[PBEsol+DMFT] Al9Co2Sr (P6/mmm): Sommerfeld coefficient = 4.28 mJ/(mol K²); vs lab value: Sommerfeld coefficient = 4.99 mJ/(mol K²) (at low temperatures, from the heat capacity, on single crystals)
[PBEsol+DMFT] Al2CuPt2Ru (P-4m2): Sommerfeld coefficient = 9.606 mJ/(mol K²)
[PBEsol+DMFT] CdRh5 (P4/mmm): Sommerfeld coefficient = 24.192 mJ/(mol K²)
[PBEsol+DMFT] Co2Si3Ta (P-4m2): Sommerfeld coefficient = 6.174 mJ/(mol K²)
[PBEsol+DMFT] NiPd2 (I4/mmm), +3% strain applied along the [001] axis: Sommerfeld coefficient = 33.69 mJ/(mol K²)
[PBEsol+DMFT] La2Rh2Zn (C2/c): Sommerfeld coefficient = 6.150 mJ/(mol K²)
[PBEsol+DMFT] Se6VZr2 (C2/m): Sommerfeld coefficient = 44.640 mJ/(mol K²)
[PBEsol+DMFT] CoGa (R-3m): Sommerfeld coefficient = 3.750 mJ/(mol K²)
[PBEsol+DMFT] LiPbRhZr (F-43m), (110) surface, 6.9 Å thick film: Sommerfeld coefficient = 5.160 mJ/(mol K²)
[PBEsol+DMFT] Ba2CuO3 (Immm), +3.6% biaxial strain in the (001) plane, other dimensions held: Sommerfeld coefficient = 1.926 mJ/(mol K²)
[PBEsol+DMFT] Mo5Ta4 (P-3m1): Sommerfeld coefficient = 10.872 mJ/(mol K²)
[PBEsol+DMFT] Cu2Rh7Sr3 (R-3m): Sommerfeld coefficient = 37.13 mJ/(mol K²)
[PBEsol+DMFT] BNbS (R-3m): Sommerfeld coefficient = 1.632 mJ/(mol K²)
[PBEsol+DMFT] PtTe4Ti (P-3m1): Sommerfeld coefficient = 7.668 mJ/(mol K²)
[PBEsol+DMFT] FePdSc2 (P4/mmm): Sommerfeld coefficient = 3.548 mJ/(mol K²)
[PBEsol+DMFT] D019 Ni3Sn: Sommerfeld coefficient = 6.888 mJ/(mol K²); vs lab value: Sommerfeld coefficient = 9 mJ/(mol K²) (from the heat capacity, on a polycrystal)
[PBEsol+DMFT] Ta6FeBi2 (P-62m): Sommerfeld coefficient = 13.464 mJ/(mol K²)
[PBEsol+DMFT] CuNi3Pt4 (P4/mmm): Sommerfeld coefficient = 56.648 mJ/(mol K²)
[PBEsol+DMFT] CuNiTe (P4/nmm), (001) surface, 11.5 Å thick film: Sommerfeld coefficient = 6.822 mJ/(mol K²)
[PBEsol+DMFT] cobalt monoaluminide (CoAl) (P6/mmm): Sommerfeld coefficient = 15.428 mJ/(mol K²)
[PBEsol+DMFT] Co3Si (Pm-3m): Sommerfeld coefficient = 31.944 mJ/(mol K²)
[PBEsol+DMFT] LaRh2Ge2 (I4/mmm): Sommerfeld coefficient = 7.745 mJ/(mol K²)
[PBEsol+DMFT] alpha-AuTi: Sommerfeld coefficient = 2.904 mJ/(mol K²)
[PBEsol+DMFT] Y6CoBi2 (P-62m): Sommerfeld coefficient = 35.523 mJ/(mol K²)